Calculations on orthorhombic NiTiSi (Pnma) with r2SCAN meta-GGA yield a volume of 13.0 Å³/atom. In the lab, NiTiSi (Pnma) shows a volume of 13.19 Å³/atom (diffraction).

With r2SCAN meta-GGA, we obtain for GaSiPN₄ (R3̄) a volume of 10.8 Å³/atom.

With r²SCANh, we obtain for CdI2-type HfTe₂ a volume of 32.5 Å³/atom.

With PET-OMat-S (machine-learned potential), we obtain for GaRh₂YSi (P4/nmm) a volume of 17.2 Å³/atom.

With r²SCAN+rVV10, we obtain for CuSeCl (Cmce) a volume of 23.0 Å³/atom.

Calculations on Pt₁₀Pd₅Zr₄Sc (P4/mmm) with revTPSS yield a volume of 15.8 Å³/atom.

With r2SCAN meta-GGA, we obtain for Al₅Mn₃ (P4/mmm) (no spin) a volume of 12.7 Å³/atom.

Calculations on GaZnAg (P3m1) with r²SCAN+D3(BJ)-ATM yield a volume of 16.0 Å³/atom.